DFT results

Task: estimate the DFT-PBEsol result for Ti2Fe2Ni2GaAl (P-4m2).
Answer: volume 12.1 Å³ per atom

Measurements on Ag3PS4 (Pmn21) find a band gap of 2.43 eV (powder, diffuse reflectance).
Q: What does DFT-HSE06 give for orthorhombic Ag3PS4 (Pmn21)?
A: The theoretical band gap is 2.21 eV.

Q: What does r2SCAN+U+rVV10 give for triclinic TiPbTlBr6 (P1)?
A: The mean Bader basin volume (Tl) is 30.9 Å³, the mean Bader basin volume (Pb) is 27.4 Å³, the mean Bader basin volume (Ti) is 10.5 Å³ and the mean Bader basin volume (Br) is 34.3 Å³.

Q: What does DFT-HSE06 give for rhombohedral ordered GeSe0.5Te0.5 (R3m) (+1.5% uniaxial strain along [1-100])?
A: The theoretical band gap is 0.48 eV.

Experimentally, RuTbSr2O6 (P21/c) has an ordered moment of 4.98 μB (powder, for Tb, 10 K, neutron diffraction).
Task: estimate the DFT-r2SCAN result for monoclinic RuTbSr2O6 (P21/c) (remark: 4f moments left out).
Answer: largest atomic moment 1.60 μB, magnetisation 0.00 T and lead of parallel spins over the best other order -35 meV per magnetic atom

Q: What does DFT-PBEsol give for tetragonal ZnZr4Hf (P4/mmm)?
A: The density of states within about 0.2 eV of the Fermi level is 1.209 states/eV per atom.

Task: estimate the GLLB-SC result for trigonal MgPbS2 (P3m1) (at 8 GPa).
Answer: mean electron mass 0.57 electron masses

Task: estimate the DFT-r2SCAN result for tetragonal Zn6ScY (P4/mmm).
Answer: resistivity times mean free path along worst axis 13.7 ×10⁻¹⁶ Ω m²

Task: estimate the r2SCAN+rVV10 result for monoclinic CaBa2Sb2 (P21/c).
Answer: elastic constant (C46) 1.7 GPa

Q: What does DFT-r2SCAN give for tetragonal CaGeN (P4/nmm)?
A: The volume is 15.9 Å³ per atom.

Task: estimate the DFT-r2SCAN result for Co5Ni (C2/m).
Answer: states at the Fermi level per eV per atom of its element (Co 3d) 0.76 and states at the Fermi level per eV per atom of its element (Ni 3d) 0.81

Q: What does r2SCAN+rVV10 shifted to the HSE06 gap give for rhombohedral ordered GeSe0.5S0.5 (R3m)?
A: The refractive index at 589 nm (across c) is 3.43 and the refractive index at 589 nm (along c) is 3.41.

Task: estimate the r2SCAN+SOC result for rhombohedral ordered In0.25Al0.75As0.5Sb0.5 (R3m) (+1.5% biaxial strain in the (0001) plane).
Answer: energy relative to the unstrained cell 4.890 meV/atom and mean in-plane stress, positive in tension 1.856 GPa

Q: What does DFT-r2SCAN give for electron self-trapping in orthorhombic Sr2BaO3 (Immm) (remark: no self-trapped carrier was found)?
A: The trapping energy is 0.00 eV.

Q: What does DFT-r2SCAN give for the 99Ru Mössbauer spectrum of tetragonal Al4RuLaGe2 (P4/mmm)?
A: The isomer shift against Ru metal (Ru) is -0.10 mm/s, the quadrupole coupling (Ru) is -0.09 mm/s, the field gradient Vzz (Ru) is -1.13 ×10²¹ V/m² and the field gradient's asymmetry (Ru) is 0.00.

Q: What does DFT-r2SCAN give for hexagonal Ni3Mn (P63/mmc)?
A: The shear modulus is 81.3 GPa, the Young's modulus is 213 GPa, the Poisson ratio is 0.31, the density is 8.54 g/cm³, the hydrostatic bulk modulus is 184 GPa and the universal anisotropy index is 0.29.

Task: estimate the DFT-r2SCAN result for tetragonal CuPt3Hf2 (P4mm).
Answer: theoretical band gap 0.00 eV

Q: What does r2SCAN shifted to the HSE06 gap give for Ca6Sn2NH (Fm-3m)?
A: The refractive index at long wavelengths is 3.47, the electronic permittivity is 12.0, the refractive index at 589 nm is 3.79, the onset of direct absorption at 1 per μm is 0.99 eV, the theoretical onset above band gap is 0.00 eV and the onset of direct absorption at 10 per μm is 1.35 eV.

Task: estimate the DFT-r2SCAN result for MgCaGeO4 olivine (at 300 K).
Answer: frequency below which heat is carried (50%) 69 cm-1 and frequency below which heat is carried (90%) 172 cm-1

Task: estimate the DFT-r2SCAN result for tetragonal ordered Mg0.5Zn0.5Ag3 (P4/mmm).
Answer: colour CIELAB (L*) 94, colour CIELAB (a*) -3, colour CIELAB (b*) 25 and colour CIELAB (C*) 26

Q: What does r2SCAN+rVV10 with HSE06 band edges give for P63/mmc WS2(0001) on a Fddd Ag2SO4(111) substrate?
A: The valence offset (film less substrate) is 0.56 eV and the conduction offset (film less substrate) is -1.10 eV.

Q: What does DFT-r2SCAN give for Ba2In3Sn2 (C2/m)?
A: The nearest neighbours (In–Sn) is 2.98 Å, the nearest neighbours (In–In) is 3.01 Å and the nearest neighbours (Ba–Sn) is 3.54 Å.

Task: estimate the HSE06 with spin–orbit coupling result for electrons in the conduction band of rhombohedral MgBa2B6O12 (R-3).
Answer: highest power factor over relaxation time (300 K) 5.2 ×10¹⁰ W/(m K² s), highest power factor over relaxation time (600 K) 12 ×10¹⁰ W/(m K² s) and highest power factor over relaxation time (900 K) 19 ×10¹⁰ W/(m K² s)

Q: What does DFT-HSE06 give for BaAg2GeF8 (P2/m)?
A: The electronic permittivity is 2.34, the refractive index is 1.53, the birefringence is 0.025, the reflectance below the gap is 0.044 and the electronic polarisability is 13.6 Å³ per formula unit.